Benchmark for Ta (Im-3m)

### Lattice thermal conductivity at 300 K
| source | value | notes |
|---|---|---|
| DFT (r2SCAN) | 93 W/(m K) | calculated |
| measured | 54.4 W/(m K) | thermal conductivity, bcc, 273 to 373 K |
| measured | 0.575 W/(cm K), or 57.5 W/(m K) | thermal conductivity, bcc, 298 K |
| measured | 55 W/(m K) | thermal conductivity, bcc, 293 K |

### Electron-phonon coupling
| source | value | notes |
|---|---|---|
| PBEsol + spin-orbit coupling | 0.95 | calculated |
| DFT (r2SCAN) | 1.017 | calculated |
| Eliashberg theory (on r2SCAN's linear response, with PBEsol's spin-orbit correction) | 1.02 | calculated |
| DFT (PBEsol) | 0.947 | calculated |
| measured | 0.67 | by McMillan's formula, inverted McMillan formula from Tc and the Debye temperature |
| measured | 0.69 | empirical, from tunnelling or Tc measurements |
| measured | 0.73 | tunnelling |

### Thermal expansion at 300 K
| source | value | notes |
|---|---|---|
| DFT (PBE) | 7.109 10⁻⁶/K | calculated |
| DFT (PBEsol) | 6.625 10⁻⁶/K | calculated |
| PET-OMAD-S (machine-learned potential) | 7.862 10⁻⁶/K | calculated |
| DFT (r2SCAN) | 6.5 10⁻⁶/K | calculated |
| measured | 6.5 10⁻⁶/K | 300 K, experiment column |
| measured | 6.6 10⁻⁶/K | bcc |

### Longitudinal speed of sound
| source | value | notes |
|---|---|---|
| CHGNet 0.3.0 (machine-learned potential) | 3.755 km/s | calculated |
| hybrid DFT (HSE06) | 4.179 km/s | calculated |
| SevenNet-0 (machine-learned potential) | 3.598 km/s | calculated |
| OFR2 | 4.17 km/s | calculated |
| DFT (LDA) | 4.25 km/s | calculated |
| DFT (PBE) | 4.153 km/s | calculated |
| WC | 4.219 km/s | calculated |
| EAM (force field) | 4.121 km/s | calculated |
| PET-MAD-S 1.6 (machine-learned potential) | 3.331 km/s | calculated |
| PBE+D3 | 4.22 km/s | calculated |
| DFT (r2SCAN) | 4.194 km/s | calculated |
| DFT (PBEsol) | 4.225 km/s | calculated |
| vdW-DF2 | 4.05 km/s | calculated |
| SevenNet-l3i5 (machine-learned potential) | 3.706 km/s | calculated |
| measured | 4.113 km/s | 298 K, quasi-isotropic |

### C12
| source | value | notes |
|---|---|---|
| SevenNet-l3i5 (machine-learned potential) | 177.6 GPa | calculated |
| HSEsol | 175 GPa | calculated |
| optB88-vdW | 163.9 GPa | calculated |
| DFT (r2SCAN) | 166.9 GPa | calculated |
| rSCAN | 168.5 GPa | calculated |
| DFT (LDA) | 176.5 GPa | calculated |
| PW91 | 161.4 GPa | calculated |
| EAM (force field) | 158.1 GPa | calculated |
| DFT (PBE) | 161 GPa | calculated |
| hybrid DFT (HSE06) | 169 GPa | calculated |
| r2SCAN+D3(BJ) | 166.8 GPa | calculated |
| DFT (PBEsol) | 168.9 GPa | calculated |
| r2SCAN+D3 | 171 GPa | calculated |
| optB86b-vdW | 167.8 GPa | calculated |
| measured | 161 GPa | single crystal, 300 K |
| measured | 160.8 GPa | single crystal, 300 K |

### Heat capacity at 300 K
| source | value | notes |
|---|---|---|
| PET-OMAD-S (machine-learned potential) | 24.65 J/(K mol Ta) | calculated |
| DFT (PBE) | 25.52 J/(K mol Ta) | calculated |
| DFT (PBEsol) | 25.42 J/(K mol Ta) | calculated |
| DFT (r2SCAN) | 25.4 J/(K mol Ta) | calculated |
| measured | 25.7 J/(mol K) | heat capacity, at STP |
| measured | 25 J/(mol K) | heat capacity, 293 K, listed as c_v |
| measured | 25.3 J/(mol K) | heat capacity, bcc, 298 K |

### Transverse speed of sound
| source | value | notes |
|---|---|---|
| OFR2 | 1.97 km/s | calculated |
| SevenNet-0 (machine-learned potential) | 0.811 km/s | calculated |
| DFT (PBE) | 1.999 km/s | calculated |
| DFT (r2SCAN) | 2.005 km/s | calculated |
| rVV10 | 2.03 km/s | calculated |
| DFT (LDA) | 1.993 km/s | calculated |
| WC | 2.033 km/s | calculated |
| BEEF-vdW | 1.98 km/s | calculated |
| hybrid DFT (HSE06) | 1.984 km/s | calculated |
| revPBE | 1.98 km/s | calculated |
| revTPSS | 2.06 km/s | calculated |
| TPSS | 2.151 km/s | calculated |
| DFT (PBEsol) | 2.036 km/s | calculated |
| rev-vdW-DF2 | 1.97 km/s | calculated |
| measured | 2 km/s | 293 K |
| measured | 2036 m/s, or 2.036 km/s | 293 K |
| measured | 2.03 km/s | - |

### Band gap
| source | value | notes |
|---|---|---|
| GW (G0W0@PBEsol) | 0.00 eV | calculated |
| DFT (PBEsol) | 0.00 eV | calculated |
| PBE+rVV10L | 0.00 eV | calculated |
| SCAN+rVV10 | 0.00 eV | calculated |
| DFT (PBE) | 0.00 eV | calculated |
| r2SCAN+D4 | 0.00 eV | calculated |
| rSCAN | 0.00 eV | calculated |
| LDA (VWN) | 0.00 eV | calculated |
| LDA (VWN)+SOC | 0.00 eV | calculated |
| rVV10 | 0.00 eV | calculated |
| hybrid DFT (HSE06) | 0.00 eV | calculated |
| revTPSS | 0.00 eV | calculated |
| DFT (r2SCAN) | 0.00 eV | calculated |
| MS2 | 0.00 eV | calculated |
| measured | 0 eV | a metal, no gap |

### Lattice constant a
| source | value | notes |
|---|---|---|
| revPBE+D3 | 3.274 Å | calculated |
| DFT (r2SCAN) | 3.308 Å | calculated |
| DFT (PBEsol) | 3.282 Å | calculated |
| optB88-vdW | 3.309 Å | calculated |
| DFT (LDA) | 3.253 Å | calculated |
| optB86b-vdW | 3.295 Å | calculated |
| hybrid DFT (HSE06) | 3.306 Å | calculated |
| revTPSS | 3.281 Å | calculated |
| OFR2 | 3.285 Å | calculated |
| PBE+D3 | 3.286 Å | calculated |
| PBE0 | 3.31 Å | calculated |
| vdW-DF-cx | 3.283 Å | calculated |
| vdW-DF2 | 3.377 Å | calculated |
| DFT (PBE) | 3.319 Å | calculated |
| measured | 3.31 Å | bcc |